Measured properties

formula	cell volume V (lab-measured)
TlHg3 (Pm-3m, 4 atoms per cell, diffraction)	98.87 Å³, or 24.72 Å³ per atom